Calculated properties

BaTa2S6 (P-31m)
functional: HSE12s
C13: 27.23 GPa
C33: 36.65 GPa
C44: 12.22 GPa
isotropic Poisson ratio (VRH): 0.354
polycrystalline longitudinal sound velocity: 3.534 km/s
shear sound speed (polycrystalline): 1.681 km/s

Ba3In2O5Se (P4/mmm)
functional: r2SCAN
C13: 47.16 GPa
C33: 93.27 GPa
C44: 31.36 GPa
isotropic Poisson ratio (VRH): 0.297
polycrystalline longitudinal sound velocity: 4.554 km/s
shear sound speed (polycrystalline): 2.445 km/s

SbSc2Te (No. 123)
functional: PBEsol
C13: 18.79 GPa
C33: 181.3 GPa
C44: 24.89 GPa
directionally averaged bare plasma frequency: 4.168 eV
basal-plane Drude plasma energy ħω_p: 4.147 eV
c-axis Drude plasma frequency: 4.212 eV

Cl4Cs2Sr (No. 139)
functional: PBEsol+D3
C13: 9.41 GPa
C33: 40.27 GPa
C44: 4.73 GPa
isotropic Poisson ratio (VRH): 0.314
polycrystalline longitudinal sound velocity: 3.281 km/s
shear sound speed (polycrystalline): 1.708 km/s

NbRh2 (No. 139)
functional: HSE06
C13: 182.3 GPa
C33: 401.1 GPa
C44: 119.5 GPa
isotropic Poisson ratio (VRH): 0.346
polycrystalline longitudinal sound velocity: 5.640 km/s
shear sound speed (polycrystalline): 2.734 km/s

MnO3Sr (No. 167)
functional: PBEsol
remark: not the ground state
C13: 110.1 GPa
C33: 332.7 GPa
C44: 92.69 GPa
maximum local spin moment: 2.458 μ_B
isotropic Poisson ratio (VRH): 0.329
polycrystalline longitudinal sound velocity: 6.949 km/s
lab value: MnO3Sr (Pm-3m): ordered moment 2.6 μB (for Mn, 77 K, neutron diffraction)

Al4Co2Fe (No. 139)
functional: r2SCAN
remark: doubtful
C13: 78.03 GPa
C33: 228.5 GPa
C44: 117.3 GPa
maximum local spin moment: 1.517 μ_B
isotropic Poisson ratio (VRH): 0.192
polycrystalline longitudinal sound velocity: 7.243 km/s